DFT results

Crystal, Symmetry, Case, Method, Remark, Computed E_gap [eV], experiment
scandium tellurate, P4₂/mnm, -, HSE, -, 4.35, -
PtTe2O8, C2/m, -, RS-DDH, -, 3.11, -
C3H9ISn, P21/m, -, PBE0, -, 5.68, -
15R-ZnS, R3m, -, DSH, -, 4.06, "ZnS (cubic, F-43m): band gap = 3.8 eV (single crystal)"
Rb₂SeBr₄, I4/mmm, under biaxial strain of +1% in the (110) plane, evGW0@r2SCAN, -, 4.48, -
Sc₂Te₂S₂O₁₃, P1̄, -, HSE, -, 5.17, -
barium tellurite, P2₁/c, -, HSE, -, 5.17, "band gap = 4.2 eV (powder, diffuse reflectance)"
TlHP₂O₆, P1̄, -, HSE, -, 5.58, -
Na₂SrGeS₄, R3c, structure from r2SCAN relaxation, HSE06 with spin-orbit coupling, -, 3.82, "band gap = 3.8 eV (powder, optical absorption edge)"
Cu-Pt compound CuPt₄, I4/m, under biaxial strain of -1.6% in the (001) plane, GGA-PBEsol, -, 0.00, -
Rb₃TaPoSe₃, R3m, -, HSE, -, 2.77, -
ZnIn₃AsTe₄, P1, -, HSE, -, 1.46, -
orthorhombic magnesium germanium nitride, Pna2₁, -, rev-vdW-DF2, -, 2.86, "MgGeN2 (Pna21): band gap = 4.28 eV (film, optical transmittance)"
LaZr2Ir2, I4/mmm, "(100) surface, 4.5 Å film", BEEF-vdW, -, 0.00, -
VCoFe₆Pt₂Ni₆, Cm, -, r²SCAN, doubtful, 0.00, -
Rb(O₂)F₂, P1̄, -, HSE, -, 2.32, -
BiGaO3, Cm, -, HISS, -, 3.88, -
Zr-Zn-Pb compound Zr₅ZnPb₃, P6₃/mcm, -, HSE12s, -, 0.00, -
Ge2Sn2SSe3, Pmm2, -, WC, -, 0.00, -
cesium rubidium neptunium chloride CsRb₂NpCl₈, P2/m, -, HSE, -, 0.15, -
rubidium lithium zirconium fluoride RbLiZrF₆, P312, -, SCAN0, -, 10.66, -
scandium carbide Sc₄C₃, I4̄3d, -, DD-RSH-CAM, -, 0.82, -
Ba2TaNO3, Cmcm, -, r²SCAN, -, 1.39, -
rock salt neodymium mononitride, -, -, SCAN, 4f levels left out, 0.13, -